Calculated properties

[vdW-DF-cx] K2AlH5 (space group P4/mmm, tetragonal): atomic volume = 15 Å3/atom
[DFT (r2SCAN)] LaIr4Sn6 (space group I-42m, tetragonal): atomic volume = 22 Å3/atom
[EAM (force field)] Zr6CuAg (space group Pm-3, cubic): atomic volume = 21 Å3/atom
[SCAN] defect chalcopyrite cadmium thiogallate: atomic volume = 23 Å3/atom [experiment: volume 22.37 Å³/atom (diffraction)]
[DFT (r2SCAN)] Sc4Rh2CuGa (space group R-3m, rhombohedral): atomic volume = 17 Å3/atom
[DFT (r2SCAN)] Be15MoS16 (space group I-42m): atomic volume = 15 Å3/atom
[r2SCAN+rVV10] Na3LiNp2Te6 (space group C2/m): atomic volume = 31 Å3/atom
[r2SCAN+SOC] Pd9AgAu2 (space group P-3m1, trigonal): atomic volume = 15 Å3/atom
[DFT (r2SCAN)] Hg3SnSeTe3 (space group R3m, rhombohedral): atomic volume = 28 Å3/atom
[DFT (r2SCAN)] Na2CdTe2 (space group Ibam): atomic volume = 32 Å3/atom
[optPBE-vdW] LaRhCo2 (space group R-3m, rhombohedral): atomic volume = 19 Å3/atom
[DFT (r2SCAN)] MgMnAu4Al2 (space group R-3m, rhombohedral): atomic volume = 16 Å3/atom
[DFT (r2SCAN)] ordered MgSe0.75S0.25 (space group R3m, rhombohedral): atomic volume = 25 Å3/atom
[DFT (r2SCAN)] ordered CsMg0.5Cd0.5As (space group P-4m2, tetragonal): atomic volume = 31 Å3/atom
[DFT (r2SCAN)] PrAuPb (space group P63/mmc): atomic volume = 27 Å3/atom
[DFT (r2SCAN)] LaIn3 (space group Pm-3m, cubic), non-spin-polarized: atomic volume = 27 Å3/atom
[r2SCAN+rVV10] C8H24AsInSi2 (space group P-1, triclinic): atomic volume = 10 Å3/atom
[HSEsol] Ca2MoO5 (space group C2, monoclinic), under 6 GPa pressure: atomic volume = 14 Å3/atom
[B3LYP] diopside (calcium magnesium metasilicate) (space group C2/c, monoclinic): atomic volume = 11 Å3/atom [experiment: volume 10.98 Å³/atom (diffraction)]
[BLYP] PdNi2In (space group P4/mmm, tetragonal): atomic volume = 15 Å3/atom
[DFT (r2SCAN)] Ba2Ga3Si (space group P6/mmm, hexagonal), -2% (11-20) biaxial strain: atomic volume = 27 Å3/atom
[DFT (r2SCAN)] Ca2PdGa7 (space group P-4m2): atomic volume = 19 Å3/atom
[DFT (PBEsol)] La4AsS7 (space group P-4m2, tetragonal): atomic volume = 22 Å3/atom
[r2SCAN+D3(BJ)] C46H44N6S2 (space group P-1, triclinic): atomic volume = 10 Å3/atom